{"compound": "monoclinic Ca8Mg2Pt", "space_group": "C2/m, #12", "method": "r2SCAN meta-GGA", "elastic constant C11 [GPa]": 33.4, "elastic constant C12 [GPa]": 17.6, "elastic constant C13 [GPa]": 19.4, "elastic constant C22 [GPa]": 37.1, "elastic constant C23 [GPa]": 13.5, "elastic constant C33 [GPa]": 43.8}
{"compound": "hexagonal NbAuIn", "space_group": "P63/mmc, #194", "method": "PBEsol+DMFT", "max. long-lived d moment (PM state) [Bohr magnetons]": 0.414, "largest unscreened (instantaneous) d-shell local moment [Bohr magnetons]": 1.844, "ratio of the quasiparticle effective mass to the band mass": 1.280}
{"compound": "orthorhombic AgInSnSe4", "space_group": "Imma, #74", "system": "temp. 300 K", "expt.": "AgInSnSe4 (alloy, I-42d): thermal conductivity = 0.47 W/(m K) (295 K)", "method": "r²SCAN+rVV10", "κ_lat [W/m·K]": 1.8, "lattice thermal conductivity without isotope scattering [W/m·K]": 1.8, "polycrystalline lattice thermal conductivity (100 nm grain size) [W/m·K]": 1.1, "lattice thermal diffusivity αL [mm²/s]": 1.1, "ρc_v [MJ/(m³ K)]": 1.55, "specific-heat-weighted anharmonic phonon linewidth in percent of frequency": 3.8}
{"compound": "orthorhombic Cu2HgSiSe2S2", "space_group": "Fmm2, #42", "system": "Cu vacancy", "method": "HSE06 hybrid DFT", "(−/0) defect level above the top of the valence band [eV]": 0.04, "(−/0) defect level below the bottom of the conduction band [eV]": 1.28}
{"compound": "tetragonal Cu2ZnPbS4", "space_group": "I-4, #82", "method": "r2SCAN meta-GGA", "electronic DOS in a window of about ±0.2 eV centered on the Fermi energy [states/eV per atom]": 0.239}
{"compound": "rhombohedral TlNdS2", "space_group": "R-3m, #166", "system": "n-type conduction", "method": "HSE06 hybrid DFT", "600 K Seebeck coefficient when doped to 1e+18 carriers per cubic centimeter [uV/K]": -711, "600 K Seebeck coefficient when doped to 1e+19 carriers per cubic centimeter [uV/K]": -513, "600 K Seebeck coefficient when doped to 1e+20 carriers per cubic centimeter [uV/K]": -317, "600 K Seebeck coefficient when doped to 1e+21 carriers per cubic centimeter [uV/K]": -132}
{"compound": "monoclinic Na2BiSbS4", "space_group": "P2/m, #10", "method": "r²SCAN shifted to the HSE06 gap with spin–orbit coupling", "theoretical offset of the absorption onset above the band gap [eV]": 0.36, "direct absorption edge (α = 10 μm⁻¹) [eV]": 2.14, "direct contribution to the absorption coefficient at 589 nm [per μm]": 8.3, "theoretical maximum power conversion efficiency of a 0.5 μm thick solar cell from direct absorption [%]": 21.6}
{"compound": "Hf3Ta4N7", "space_group": "C2/m", "method": "r²SCAN+SOC", "mean atomic volume [Å3/atom]": 11.1}
{"compound": "hexagonal BaPbSe2", "space_group": "P63/mmc, #194", "method": "HSE06 hybrid DFT", "mean atomic volume [Å3/atom]": 32.7}
{"compound": "AuPbAs", "space_group": "P3m1", "method": "PET-OMAD-S (machine-learned potential)", "arithmetic mean of the Voigt and Reuss shear moduli [GPa]": 10.21, "aggregate Young's modulus Y (VRH) [GPa]": 28.76, "elastic stiffness coefficient c11 [GPa]": 85.95, "elastic stiffness coefficient c12 [GPa]": 67.53, "elastic stiffness coefficient c13 [GPa]": 39.70, "elastic stiffness coefficient c33 [GPa]": 49.23}
{"compound": "tetragonal Ba2AgCuS2F2", "space_group": "P-4m2, #115", "method": "HSE06 hybrid DFT", "theoretical minimum direct band gap [eV]": 2.71, "theoretical Eg (with SOC) [eV]": 2.69}
{"compound": "orthorhombic ordered Ta0.5Nb0.5", "space_group": "Cmmm, #65", "method": "r2SCAN meta-GGA", "interband ε2 at 3 eV": 19, "interband ε2 at 5 eV": 20}
{"compound": "triclinic MgFeP2O7", "space_group": "P-1, #2", "method": "r²SCAN+U", "G [GPa]": 59.1, "modulus of elasticity in tension [GPa]": 151, "Poisson's ratio": 0.28, "density ρ [g/cm³]": 3.48, "bulk modulus −V(∂P/∂V) [GPa]": 108, "universal anisotropy": 0.92}
{"compound": "monoclinic NiV2O6·4H2O", "space_group": "C2/c, #15", "method": "r²SCAN+U", "effective electron mass in the c direction [m0]": 3.8, "me* along b [m0]": 29, "effective mass of electrons normal to the (100) plane [m0]": 34}
{"compound": "Ga5Al3N6As2", "space_group": "P3m1", "method": "HSE06 hybrid DFT", "mean atomic volume [Å3/atom]": 13.4}
{"compound": "hexagonal Y5Ge3(10-11) surface", "space_group": "P63/mcm, #193", "system": "top layer half a plane of Y, then Ge", "method": "r2SCAN meta-GGA", "half the trace of the surface stress tensor (tensile positive) [N/m]": 1.1}
{"compound": "triclinic V2P4S13", "space_group": "P-1, #2", "method": "r²SCAN+rVV10", "energy barrier for interlayer sliding [meV Å⁻²]": 2.69}
{"compound": "tetragonal Li2O", "space_group": "P42/mnm, #136", "system": "p-type conduction", "method": "r²SCAN with spin–orbit coupling", "900 K Seebeck coefficient when doped to 1e+18 carriers per cubic centimeter [uV/K]": 781, "900 K Seebeck coefficient when doped to 1e+19 carriers per cubic centimeter [uV/K]": 583, "900 K Seebeck coefficient when doped to 1e+20 carriers per cubic centimeter [uV/K]": 386, "900 K Seebeck coefficient when doped to 1e+21 carriers per cubic centimeter [uV/K]": 204}
{"compound": "orthorhombic La12Ni5In", "space_group": "Immm, #71", "method": "r2SCAN meta-GGA", "enthalpy of formation [eV/atom]": -0.28}
{"compound": "tetragonal ordered BeTe0.6Se0.4", "space_group": "I-4m2, #119", "system": "H in an interstitial position, optimal growth conditions for forming the defect", "method": "r²SCAN with HSE06 band edges", "formation energy (EF = Eg/2) [eV]": 1.88}
{"compound": "orthorhombic HgP2", "space_group": "Pna21, #33", "system": "uniaxial strain ∥ [001]: -1.5%", "method": "GGA-PBEsol", "lowest zone-center optical phonon frequency (negative if imaginary) [cm-1]": 41.62, "one-third of the trace of the high-frequency dielectric tensor": 13.30, "polarization-averaged long-wavelength refractive index": 3.647}
{"compound": "tetragonal ordered Cd0.2Zn0.8Se", "space_group": "I-4, #82", "method": "r²SCAN+rVV10", "compression modulus [GPa]": 65}
{"compound": "trigonal CaYPd2Ga2", "space_group": "P-3m1, #164", "method": "r2SCAN meta-GGA", "calcium 3d density of states at the Fermi energy per eV per calcium atom": 0.34, "yttrium 4d density of states at the Fermi energy per eV per yttrium atom": 0.61, "palladium 4d density of states at the Fermi energy per eV per palladium atom": 0.21, "gallium 4s density of states at the Fermi energy per eV per gallium atom": 0.035, "gallium 4p density of states at the Fermi energy per eV per gallium atom": 0.86}
{"compound": "orthorhombic BiMn2O2(PO4)", "space_group": "Pnma, #62", "method": "r²SCAN+U", "net magnetic moment μ [μB/atom]": 0.00}
{"compound": "monoclinic Bi3AuO6", "space_group": "P2/m, #10", "method": "r2SCAN meta-GGA", "G [GPa]": 30.9, "modulus of elasticity in tension [GPa]": 83.2, "Poisson's ratio": 0.34, "density ρ [g/cm³]": 9.87, "bulk modulus −V(∂P/∂V) [GPa]": 81.3, "universal anisotropy": 2.0}
{"compound": "CaAu4In2Al", "space_group": "R-3m", "method": "r2SCAN meta-GGA", "interband ε2 at 0.5 eV": 71, "interband ε2 at 0.75 eV": 62, "interband ε2 at 1 eV": 48, "interband ε2 at 1.25 eV": 27, "interband ε2 at 1.5 eV": 24, "interband ε2 at 2 eV": 26}
{"compound": "tetragonal BaTiO3", "space_group": "P4mm, #99", "expt.": "formation enthalpy = -1659.8 kJ/mol (298 K)", "method": "r²SCAN+D4", "enthalpy of formation [eV/atom]": -3.46}
{"compound": "chalcopyrite ZnSiP2", "space_group": "I-42d", "method": "r²SCAN shifted to the HSE06 gap", "theoretical offset of the absorption onset above the band gap [eV]": 0.93, "direct absorption edge (α = 10 μm⁻¹) [eV]": 3.46, "direct contribution to the absorption coefficient at 589 nm [per μm]": 0.00, "theoretical maximum power conversion efficiency of a 0.5 μm thick solar cell from direct absorption [%]": 3.6}
{"compound": "tetragonal NiPt2", "space_group": "I4/mmm, #139", "method": "r2SCAN meta-GGA", "CIELAB lightness": 87, "CIELAB b*": 3, "CIELAB chroma": 3}
{"compound": "V3Ru4Ga", "space_group": "Pmmm", "method": "r2SCAN meta-GGA", "absorption cross section per particle volume (C_abs/V) for a small sphere immersed in water, 400 to 700 nm [μm²/μm³]": 7.0, "absorption cross section per particle volume (C_abs/V) for a small sphere immersed in water, 700 to 1350 nm [μm²/μm³]": 2.6}
{"compound": "rhombohedral Mn2Cu4InSn", "space_group": "R-3m, #166", "method": "r2SCAN meta-GGA", "free-carrier plasma frequency [eV]": 6.42, "rms Fermi velocity ⟨v_F²⟩^(1/2) [×10⁵ m/s]": 9.53, "ρλ [×10⁻¹⁶ Ω m²]": 12.3, "minimum plasma frequency [eV]": 6.33, "ωp,max [eV]": 6.46, "electrical resistivity times electron mean free path (ρ·λ) for transport along the best axis [×10⁻¹⁶ Ω m²]": 12.1}
{"compound": "Hf4C3O", "space_group": "Cmmm", "system": "(010) surface, ending in Hf2C2 over Hf2CO and, on the other side, ending in Hf2CO over Hf2C2", "method": "r2SCAN meta-GGA", "mean E_surf [J/m^2]": 1.81, "mean direction-averaged surface stress (tensile positive) [N/m]": 3.2}